At the r2SCAN+rVV10 level, ordered Sn3AsTe1.5Se0.5 (C2/m, monoclinic) shows a shear modulus of 23.9 GPa, a Young's modulus of 62.9 GPa, a Poisson ratio of 0.31, a density of 6.61 g/cm³, a hydrostatic bulk modulus of 56.0 GPa and a universal anisotropy index of 1.8. According to r²SCAN, ZrAu6Zn intermetallic (C2/m, monoclinic) has a nearest neighbours (Au–Zn) of 2.74 Å and a nearest neighbours (Zr–Au) of 2.86 Å. According to PET-OMat-S (machine-learned potential), ordered Ga0.6Al0.4As0.2P0.8 (Imm2, orthorhombic) has a lowest optical phonon at the zone centre (negative if imaginary) of 71.13 cm⁻¹. According to r²SCAN, Pd3Al (I4/mcm) has an interband ε2 (3 eV) of 10 and an interband ε2 (5 eV) of 6.5. According to r²SCAN, Ni4Pt7 intermetallic (P-1, triclinic) has a log moment slope with log volume of 0.65 and a hydrostatic bulk modulus of 227 GPa. According to r2SCAN+rVV10, C6H15NO2 (P-1) has a volume of 8.0 Å³ per atom. When C6H15NO2 (P-1) is measured, the volume is 8.81 Å³/atom (diffraction). According to r²SCAN, HoWC2 (holmium tungsten carbide) (Pnma, orthorhombic) has an elastic constant (C11) of 407 GPa, an elastic constant (C12) of 136 GPa, an elastic constant (C13) of 147 GPa, an elastic constant (C22) of 328 GPa, an elastic constant (C23) of 153 GPa and an elastic constant (C33) of 401 GPa. At the r²SCAN level, Ta13W3 intermetallic (Amm2, orthorhombic) shows an electrons per atom (filled shells, Ta 5d) of 4.0, a band centre from the Fermi level (filled shells, Ta 5d) of -1.82 eV, an electrons per atom (filled shells, W 5d) of 5.0 and a band centre from the Fermi level (filled shells, W 5d) of -2.08 eV. At the r2SCAN+rVV10 level, La6BiAs4 (Cmcm) shows a band centre from the Fermi level (filled shells, Bi 6p) of -2.36 eV, an electrons per atom (filled shells, As 4s) of 1.5, a band centre from the Fermi level (filled shells, As 4s) of -10.40 eV, an electrons per atom (filled shells, As 4p) of 3.7 and a band centre from the Fermi level (filled shells, As 4p) of -2.49 eV. At the r2SCAN with HSE06 band edges level, V(N) in SrSi7N10 (Pc, monoclinic) (lattice site 2a (0.63 0.13 0.3), growth environment most favourable for its incorporation) (remark: further charges may be stable) shows a formation energy with Fermi level at valence band top (charge -3) of 15.50 eV. At the r2SCAN+SOC level, neutral B(i) in ordered Zr0.4Ti0.6N (Immm, orthorhombic) (pure-element reservoirs, 50-atom supercell) (remark: doubtful: it includes the strain energy of another functional's geometry) shows a formation energy of 3.82 eV. At the r2SCAN+D3(BJ)-ATM level, a neutral O vacancy in CaCu3Sn4O12 (Im-3) (40-atom cell, from the pure elements) shows a formation energy of 4.27 eV.